Simulation summary

Compound & Space group & System & Theory & Remark & Calculated electronic band gap [eV] & experiment \\
\hline
Pd8Au2Ge & C2/m & - & HSE06 & - & 0.00 & - \\
InVO4 & Cmcm & - & SCAN+rVV10 & - & 3.51 & - \\
Hf3GeC & Cmcm & - & r²SCAN & - & 0.00 & - \\
monoclinic Hf$_{6}$C$_{5}$ (hafnium carbide) & #12 & - & r²SCAN & - & 0.00 & - \\
K2LiCaBr5 & Cmc21 & - & r2SCAN+rVV10 & - & 4.98 & - \\
tetragonal RbCsSe (rubidium cesium selenide) & #129 & - & CAM-B3LYP & - & 5.06 & - \\
NbPd2 & Immm & at 6 GPa & TM & - & 0.00 & - \\
InGaP2 & P4/mmm & - & PBEsol & - & 0.00 & InGaP2 (alloy, F-43m): band gap = 1.9 eV (295 K) \\
ZrPt4Se8Te2 & P3m1 & on the lattice of VPt4Se8Te2 & r2SCAN+D3(BJ) & - & 0.00 & - \\
Cs2 Er1 F6 K1 & I4/m & - & HSE06 & 4f levels left out & 8.80 & - \\
CaYSbO & P4/nmm & - & HSE06 & - & 0.00 & - \\
La6AlTe2 & P-62m & (10-10) surface, 22.4 Å film & HISS & - & 0.00 & - \\
cubic intermetallic MgZrIrTl & #216 & - & LDA & - & 0.69 & - \\
monoclinic Tl$_{2}$Sn$_{3}$Se$_{6}$ (thallium tin selenide) & #12 & - & HSE06 & - & 0.00 & - \\
monoclinic LiPuAs$_{2}$ (lithium plutonium arsenide) & #6 & - & HSE06 & - & 0.00 & - \\
monoclinic CsAgNpBr$_{5}$ (cesium silver neptunium bromide) & #15 & - & r2SCAN+U & - & 2.71 & - \\
tetragonal Eu$_{2}$DyNbO$_{6}$ (europium dysprosium niobium oxide) & #87 & - & r²SCAN & 4f levels left out & 0.32 & - \\
trigonal AgPdTe$_{4}$ (silver palladium telluride) & #164 & - & optB86b-vdW & - & 0.00 & - \\
monoclinic LaLu$_{3}$Te$_{6}$ (lanthanum lutetium telluride) & #12 & - & HSE06 & - & 1.39 & - \\
tetragonal TlInTe2 & I4/mcm & - & B3LYP & - & 1.87 & band gap = 0.86 eV (indirect) \\
tetragonal KOsSi (potassium osmium silicide) & #129 & - & optB86b-vdW & - & 0.00 & - \\
tetragonal CsLiZnTe$_{2}$ (cesium lithium zinc telluride) & #119 & - & DSH & - & 3.08 & - \\
monoclinic KAgYCl$_{5}$ (potassium silver yttrium chloride) & #15 & - & r2SCAN+rVV10 & - & 3.96 & - \\
cubic Fr$_{2}$NaCrCl$_{6}$ (francium sodium chromium chloride) & #225 & - & HSE06 & - & 3.82 & - \\